## Al$_4$N$_3$P [P$\bar{4}$3m], biaxial ε$_∥$ = +0.75%, (001) plane
N12-SX results
computed minimum direct energy gap: 0.640 eV

## magnesium carbonate [P321], under uniaxial strain of +2% in the [0001] direction
GW (G₀W₀@r²SCAN) results
computed minimum direct energy gap: 8.626 eV

## ScAgO$_2$ [P6$_3$/mmc], same cell size and shape as LuAgO$_2$
DFT-PBEsol results
computed minimum direct energy gap: 2.535 eV

## GaBN$_2$ [P$\bar{4}$m2], under uniaxial strain of -1% in the [110] direction
hybrid DFT (HSE06) results
computed minimum direct energy gap: 4.890 eV
ΔE vs. the undeformed cell: 0.857 meV atom⁻¹
uniaxial tensile stress (negative in compression): -3.167 GPa

## hexagonal gallium monotelluride [P6$_3$/mmc], under uniaxial strain of +1.2% in the [1$\bar{1}$00] direction
HSE06+D3 results
computed minimum direct energy gap: 1.367 eV
ΔE vs. the undeformed cell: 0.946 meV atom⁻¹
uniaxial tensile stress (negative in compression): 0.836 GPa
lab value: GaTe (P63/mmc): smallest direct gap = 1.45 eV (film, optical transmission)

## calcium squarate [I4$_1$/amd], (110) face, film thickness 7.3 Å
hybrid DFT (HSE06) results
computed minimum direct energy gap: 5.036 eV

## In$_2$Al$_3$As$_4$Sb [Imm2], same cell size and shape as Ga$_2$Al$_3$As$_4$Sb
DFT-PBEsol results
computed minimum direct energy gap: 0.807 eV

## BeCd$_3$ZnTe$_5$ [R3m]
r²SCAN0 results
computed minimum direct energy gap: 2.749 eV

## chalcopyrite silver indium disulfide [I$\bar{4}$2d], +4.5% [100]/[001] shear strain
hybrid DFT (HSE06) results
computed minimum direct energy gap: 1.502 eV
ΔE vs. the undeformed cell: 3.845 meV atom⁻¹
σ$_{shear}$: 1.102 GPa
lab value: unstrained AgInS2 (chalcopyrite, I-42d): band gap = 1.87 eV (direct)

## Mo$_2$O$_2$ICl$_7$ [P1]
M06-SX results
computed minimum direct energy gap: 1.519 eV

## Ge$_4$SSe$_2$Te [Pm], +1.5% [010]/[100] shear strain
hybrid DFT (HSE06) results
computed minimum direct energy gap: 1.171 eV

## Cs6OTe2 [P-3m1]
DD-RSH-CAM results
computed minimum direct energy gap: 3.493 eV

## CdSe [P42/mnm]
DFT-PBEsol results
computed minimum direct energy gap: 0.618 eV
lab value: CdSe (P63mc): band gap = 1.73 eV (bulk)

## Ge$_2$Zn$_2$SeTe$_3$ [P3m1]
hybrid DFT (HSE06) results
computed minimum direct energy gap: 0.502 eV

## ZnGeN2 [R-3m]
hybrid DFT (HSE06) results
remark: doubtful
computed minimum direct energy gap: 0.468 eV
lab value: ZnGeN2 (beta-NaFeO2-type orthorhombic, Pna21): band gap = 3.4 eV (powder, UV-vis diffuse reflectance)

## tetradymite Bi$_2$Te$_2$S
HSE06+D3 results
computed minimum direct energy gap: 0.728 eV
lab value: band gap = 0.22 eV (polycrystal, from the Seebeck coefficient against temperature)